Simulation summary

r²SCAN predicts that Cu₂Li₃SbO₆ (Fddd) has a largest atomic moment of 0.62 μB, a magnetisation of 0.00 T and a lead of parallel spins over the best other order of -70 meV per magnetic atom.
DD-r2SCANH with spin-orbit coupling predicts that CaSr₃Li₄As₄ (P6₃mc) has a theoretical band gap of 2.00 eV.
TPSS predicts that B2 IrY has a volume of 19.9 Å³ per atom. In experiments on it, the volume is 19.65 Å³/atom (diffraction).
HSE gives the (010) surface of SnGeSi (Cm) (4.2 Å film, hydrogen-capped) a surface electron affinity of 2.87 eV.
r²SCAN predicts that KHF2 (Fmm2) has a density of 2.40 g/cm³ and a cohesive energy of 3.64 eV/atom. In experiments on KHF2 (α, I4/mcm), the density is 2.37 g/cm³ (relative density).
PBEsol, for one domain at 0 K gives NaMgCoH6 (F-43m) a size of the longitudinal piezoelectric coefficient d along c of 0.0 pC/N.
RPBE predicts that zinc oxide (ZnO) (F4̄3m) (+2.25% biaxial strain in the (001) plane) has a volume of 13.0 Å³ per atom. Measurements on unstrained ZnO (P63mc) find a volume of 11.80 Å³/atom (diffraction).
r²SCAN predicts that Al₂TaTi (Pmmm) has a density of states within about 0.2 eV of the Fermi level of 0.557 states/eV per atom, a mean Fermi velocity of 4.647 10⁵ m/s, a shear modulus (Hill average) of 80.07 GPa, a Young's modulus (Hill average) of 202.6 GPa, a Drude plasma energy (mean over directions) of 5.195 eV and a resistivity times mean free path, ρλ (mean over directions) of 10.47 10⁻¹⁶ Ω m².